Computed values

| crystal | space group | case | theory | remark | result | experimental value |
|---|---|---|---|---|---|---|
| Al₂O₃ | Cmc2₁, No. 36 | - | r²SCAN | - | V_zz(Al) -3.27 ×10²¹ V/m²; (V_xx − V_yy)/V_zz at the Al site 0.30; magnitude of C_Q(Al) 11.6 MHz; highest-frequency Al NQR line 3.42 MHz | Al2O3 (C2/m): quadrupole coupling = 6.4 MHz (for Al, for ²⁷Al at the tetrahedral site, the larger of two, by nuclear magnetic resonance, on a mixture with corundum) |
| (1 0 1̄)-oriented Na₄P₄O₈N₄H₄·2H₂O surface | C2/c, No. 15 | H termination above H, NaO and O, from the bulk band edges | r²SCAN | - | valence band maximum below the vacuum level 6.3 eV | - |
| C₁₂H₁₄O₆ | P2₁/c, No. 14 | - | r²SCAN+rVV10 shifted to the HSE06 gap | - | long-wavelength index of refraction 1.74; high-frequency dielectric constant 3.04; optical constant n at 589 nm 1.81; optical birefringence (λ → ∞) 0.265; Δn(589 nm) 0.340; Abbe value 11 | - |
| Na₃Ca₄P₃O₁₅Te | P6₃, No. 173 | - | r²SCAN | - | hole mass parallel to the c-axis 21 mₑ | - |
| NbCuSi | P4/nmm | - | r²SCAN | - | interband imaginary permittivity ε″ at 3 eV 20; interband imaginary permittivity ε″ at 5 eV 8.9 | - |
| ordered ReS₀.₅Se₀.₅Te | P3m1, No. 156 | - | LDA | doubtful | net magnetic moment μ 0.0 Bohr magnetons per atom | - |
| C₂N₂O₆S₂ | C2/c, No. 15 | at 3 GPa | PET-OMat-S+D3(BJ) (machine-learned potential) | - | minimum optical phonon frequency ω_min at the Γ point (imaginary modes negative) 64.54 cm^-1 | - |
| CuNi₃Sc₄ | P4/mmm, No. 123 | - | r²SCAN | - | second-order elastic constant C11 170 GPa; second-order elastic constant C12 89.2 GPa; second-order elastic constant C13 75.4 GPa; second-order elastic constant C33 180 GPa; second-order elastic constant C44 48.8 GPa; second-order elastic constant C66 49.9 GPa | - |
| MoCsTeO₆ | P312, No. 149 | - | SCAN | - | D(E) averaged from about 0.2 eV below to about 0.2 eV above E_F 0.197 states/eV per atom | - |
| B2 HoMg(110) deposited on hexagonal AlN(112̄0) | - | - | r²SCAN+rVV10 | - | shortest distance across the interface 2.27 Å; interfacial dipole energy 0.27 eV | - |
| Ni4RhPt5 | P4/mmm | - | r²SCAN | - | d_NN(Ni–Pt) 2.62 Å; minimum Rh–Rh interatomic distance 2.71 Å | - |
| Zr₄C₂Se | R3̄m, No. 166 | - | r²SCAN | - | interband imaginary permittivity ε″ at 0.5 eV 4.5; interband imaginary permittivity ε″ at 0.75 eV 35; interband imaginary permittivity ε″ at 1 eV 33; interband imaginary permittivity ε″ at 1.25 eV 31; interband imaginary permittivity ε″ at 1.5 eV 24; interband imaginary permittivity ε″ at 2 eV 13 | - |
| RuCoAs₆ | C2/m, No. 12 | - | r²SCAN | - | cell volume per atom 18 A^3/atom | - |
| NbIrSe4 | Cm | - | r²SCAN+rVV10 and r²SCAN | - | second-order elastic constant C44 45.4 GPa; second-order elastic constant C55 15.4 GPa; second-order elastic constant C66 25.3 GPa; second-order elastic constant C15 -0.5 GPa; second-order elastic constant C25 -9.6 GPa; second-order elastic constant C35 -37.8 GPa | - |
| TiSi₂(001) (Cmcm) deposited on cubic CdTe(110) | - | - | r²SCAN+rVV10 | this method failed a lab check: work of separation | W_sep 0.84 J/m² | - |
| CrRh2O6 | P-31m | - | r²SCAN | - | spin polarization at the Fermi level 100 % | - |